First-principles data

r2SCAN+rVV10 gives Au3NiLa3 (R3, rhombohedral) (no spin) a calculated energy gap of 0.0 eV.

HSE06 predicts that CoNb (P4/mmm, tetragonal) has a calculated energy gap of 0.0 eV.

r²SCAN gives InAlSb2 (P3m1) a calculated energy gap of 0.8 eV.

HSE06 predicts that CoV2O6·2H2O (Pnma, orthorhombic) has a calculated energy gap of 3.2 eV.

BLYP+D3(BJ) predicts that ordered In0.5Ga0.25Al0.25N (Amm2, orthorhombic) (+1% uniaxial strain along [100]) has a calculated energy gap of 1.0 eV.

r2SCAN0 predicts that MgAs2O6 (P-31m, trigonal) has a calculated energy gap of 6.6 eV.

r2SCAN+U gives FeZnP2O7 (P-1, triclinic) a calculated energy gap of 3.4 eV.

r²SCAN gives ordered Sr2Si0.5Ge0.5F8 (C2/m, monoclinic) a calculated energy gap of 6.4 eV.

HSE06 gives BaCuAs2 (Cmcm) (-1% biaxial strain in the (001) plane) a calculated energy gap of 0.0 eV.

rev-vdW-DF2 predicts that tungsten ditelluride (WTe2) (R3m, rhombohedral) has a calculated energy gap of 0.9 eV. As measured, WTe2 (6-layer polytype, Pmn21) has a band gap of 0.03 eV (film, doped, 2 layers, 10 K, ARPES).

HSE06 gives Ca2ZrF8 (I-42m) a calculated energy gap of 8.9 eV.

HSE06 gives SnScAgS4 (Imma, orthorhombic) a calculated energy gap of 0.9 eV.

r²SCAN predicts that HfInN2 (P4/mmm) (1 + 1 superlattice) has a calculated energy gap of 0.0 eV.

HSE06 gives NbGd3O7 (Pc, monoclinic) a calculated energy gap of 4.5 eV.

DD-RSH-CAM with spin-orbit coupling gives Sr5Ta4O15 (P-3m1) a calculated energy gap of 5.5 eV. In experiments on it, the band gap is 4.75 eV (powder).

HSE06 gives TiAg2Na2S4 (I-42m, tetragonal) a calculated energy gap of 2.7 eV.

SCAN+rVV10 predicts that VSTe (I212121, orthorhombic) has a calculated energy gap of 0.0 eV.

HSE06 predicts that lead metaniobate (PbNb2O6) (R3, rhombohedral) has a calculated energy gap of 4.1 eV.

LDA predicts that AgCdHgBSe4 (I-4) (+1% uniaxial strain along [100]) has a calculated energy gap of 0.0 eV.

HSE06 predicts that MgBi2F12 (P-1, triclinic) has a calculated energy gap of 4.6 eV.

HSE06+D3 gives C11H13ClN2O (P-1, triclinic) (+1.5% uniaxial strain along [100], other dimensions held) a calculated energy gap of 4.2 eV.

HSE06 gives K2EuC2O6 (R-3m, rhombohedral) a calculated energy gap of 2.5 eV.

PBEsol+D3(BJ)-ATM gives Rh4Mo (I4/mmm, tetragonal) a calculated energy gap of 0.0 eV.

r2SCAN+rVV10 gives TmNiSb (F-43m) (remark: 4f levels left out) a calculated energy gap of 0.4 eV. As measured, TmNiSb (F-43m) has a band gap of 0.26 eV (polycrystal, 97% dense, Arrhenius fit of the intrinsic resistivity above 750 K).

HSE06 predicts that MnMgO3 ilmenite has a calculated energy gap of 4.2 eV.

SCAN predicts that BiTa2Li3O9 (P-3m1, trigonal) has a calculated energy gap of 2.3 eV.

r2SCAN+rVV10 predicts that SnIn3CdP5 (C2221, orthorhombic) has a calculated energy gap of 0.9 eV.

HSE06 gives the BiY4Mg3(11-20) surface (R-3m, rhombohedral) (13.3 Å film) a calculated energy gap of 0.0 eV.

HSE06 predicts that WV2Se4S2 (P3m1, trigonal) has a calculated energy gap of 0.7 eV.

HSE06 gives Ti3ICl7 (Cm, monoclinic) a calculated energy gap of 1.2 eV.

LDA gives ReMo2S4Se2 (Cm, monoclinic) a calculated energy gap of 0.0 eV.

HSE06 gives Hf3TiC4 (Cmmm) a calculated energy gap of 0.0 eV.